Simulation summary

Formula & Symmetry & Case & Functional & Remark & Result & measured \\
\hline
tetragonal Ca$_{2}$As & I4/mmm & - & DFT (r2SCAN) & - & plasmonic quality −ε1/ε2 at 633 nm 0.00; reflectance at 633 nm 28 %; transmittance of daylight through a film 10 nm thick 62 %; contrast of the reflectance between polarisations at 633 nm 7 points; mean ε2 of the transitions between bands from 800 to 2500 nm 3.1; mean absorption of a small sphere in water from 700 to 1350 nm 2.6 μm² per μm³ & - \\
tetragonal ThAgPO & P4/nmm & - & DFT (r2SCAN) & - & net moment 0.0 μB/atom & - \\
SbAsO4 & P21/m & - & r²SCAN+D4 & - & density 4.88 g/cm³; energy above competing phases 26 meV/atom & - \\
rhombohedral ordered Sc$_{0.5}$In$_{0.5}$N & R$\bar{3}$m & - & MACE-MPA-0 (machine-learned potential) & - & bulk modulus 158 GPa & - \\
rhombohedral LaYGeI$_{2}$ & R3m & start: r²SCAN & GW (G0W0@r²SCAN) & - & calculated band gap 0.9 eV & - \\
Ti2IrSi & Fm-3m & - & DFT (r2SCAN) & - & net moment 0.5 μB/atom & - \\
orthorhombic ordered Sn$_{0.25}$Si$_{0.75}$ & Fmm2 & -0.5% biaxial strain parallel to (001) & DFT-PBEsol & - & shear modulus (Hill average) 34.43 GPa; Young's modulus (Hill average) 88.92 GPa; energy relative to the unstrained cell 0.468 meV/atom; mean in-plane stress, positive in tension -0.575 GPa; Poisson's ratio (Hill average) 0.291; longitudinal speed of sound in a polycrystal 5.815 km/s & - \\
monoclinic Na$_{4}$FeO$_{2}$Cl$_{3}$ & P2/m & - & r²SCAN+U & - & density 2.22 g/cm³; energy above competing phases 157 meV/atom & - \\
NaGeBrF2 & P2_1/m & - & r²SCAN+rVV10 & - & density 3.51 g/cm³; energy above competing phases 78 meV/atom; cohesive energy 3.74 eV/atom & - \\
hexagonal BeB$_{2}$ & P6$_{3}$mc & - & DFT (r2SCAN) & - & density 2.60 g/cm³; energy above competing phases 252 meV/atom; cohesive energy 5.25 eV/atom; states at Fermi level 0.03 per eV per atom & BeB2 (hexagonal, P6/mmm): density 2.42 g/cm³ (theoretical density) \\
Fe4H & I-42m & - & DFT (r2SCAN) & - & calculated band gap 0.0 eV & - \\
monoclinic Tl$_{3}$InBr$_{6}$ & P2$_{1}$/c & - & hybrid DFT (HSE06) & - & calculated least direct gap 3.07 eV & - \\
orthorhombic K$_{2}$CuGaP$_{2}$ & Pnma & - & r²SCAN+rVV10 & - & net moment 0.0 μB/atom & - \\
tetragonal Eu$_{3}$O$_{3}$Br$_{2}$ & P4/nmm & - & DFT-PBE & - & largest atomic moment 6.23 μB; magnetisation 1.24 T; size of the spin polarisation at Fermi level 100 %; lead of parallel spins over the best other order 1 meV per magnetic atom & - \\
BaAsS3 & C2/m & - & hybrid DFT (HSE06) & - & calculated band gap 2.1 eV & - \\
tetragonal NaBiS$_{2}$ & I4$_{1}$/amd & - & r²SCAN+rVV10 & - & net moment 0.0 μB/atom & - \\
cubic AuZnAs & F$\bar{4}$3m & - & PET-OMat-S (machine-learned potential) & - & volume 20 Å³/atom & - \\
tetragonal Mo$_{2}$RhPt & P4mm & - & DFT (r2SCAN) & - & density of states within about 0.2 eV of the Fermi level 0.603 states/eV per atom; mean Fermi velocity 5.051 10⁵ m/s; shear modulus (Hill average) 95.37 GPa; Young's modulus (Hill average) 256.2 GPa; elastic constant C11 508.7 GPa; elastic constant C12 98.00 GPa & - \\
LiZn & - & (111) thin film, approximately 11 Å thick, with Cu on the outermost Li sites & DFT (LDA) & - & work function 4.6 eV & - \\
tetragonal TiWRuIr & P4mm & - & DFT-PBEsol & - & energy of formation -0.2 eV/atom & - \\
cubic TiCu$_{2}$Pt & Fm$\bar{3}$m & - & DFT-PBEsol & doubtful: the cell is unstable against strain in DFT & elastic constant C11 162.9 GPa; elastic constant C12 213.1 GPa; elastic constant C44 119.0 GPa & - \\
tetragonal ThSnTe & P4/nmm & - & r²SCAN+rVV10 & - & energy of formation -1.2 eV/atom & - \\
ZrMo$_{2}$ Laves phase & - & +2.4% biaxial strain parallel to (001) & EAM (force field) & - & volume 19 Å³/atom & unstrained ZrMo2 (Fd-3m): volume 18.36 Å³/atom (diffraction) \\
InGaMgO4 & R3m & neutral Mg vacancy, 28-atom cell, from the pure elements & MACE-MPA-0 (machine-learned potential) & - & defect formation energy 8.1 eV & - \\
monoclinic Sr$_{2}$Mg$_{3}$H$_{10}$ & C2/m & - & DFT (r2SCAN) & - & density 2.50 g/cm³; energy above competing phases 1 meV/atom; cohesive energy 2.58 eV/atom & - \\
TaNbP2 & Pc & - & DFT-PBEsol & - & energy of formation -1.1 eV/atom & - \\
orthorhombic TiNbSe$_{4}$ & Cmmm & - & DFT-PBEsol & - & density of states at the Fermi level 0.513 states/eV per atom & - \\
tetragonal SrMn$_{2}$B$_{2}$O$_{6}$ & I$\bar{4}$2m & - & PBE+U & - & volume 14 Å³/atom & - \\
rock-salt MgO & - & - & SevenNet-0+D3(BJ) (machine-learned potential) & - & volume 9 Å³/atom & volume 9.28 Å³/atom (77 K, diffraction) \\
Rb2CdF4 & I4/mmm & - & hybrid DFT (HSE06) & - & calculated least direct gap 6.91 eV & - \\
tetragonal LaRuN$_{2}$ & P4/mmm & - & DFT-PBEsol & - & logarithmic mean energy of the phonons that couple 19.7 meV; London penetration depth without defects 42 nm; coherence length without defects 243 nm; spread of the superconducting gap over the Fermi surface 144 %; product of λ and the phonons' mean square energy 620 meV² & - \\
orthorhombic Ca$_{2}$MgPt$_{2}$ & Immm & - & DFT-PBEsol & - & resistivity at 300 K of a square wire 8 nm wide 18.5 μΩ cm & - \\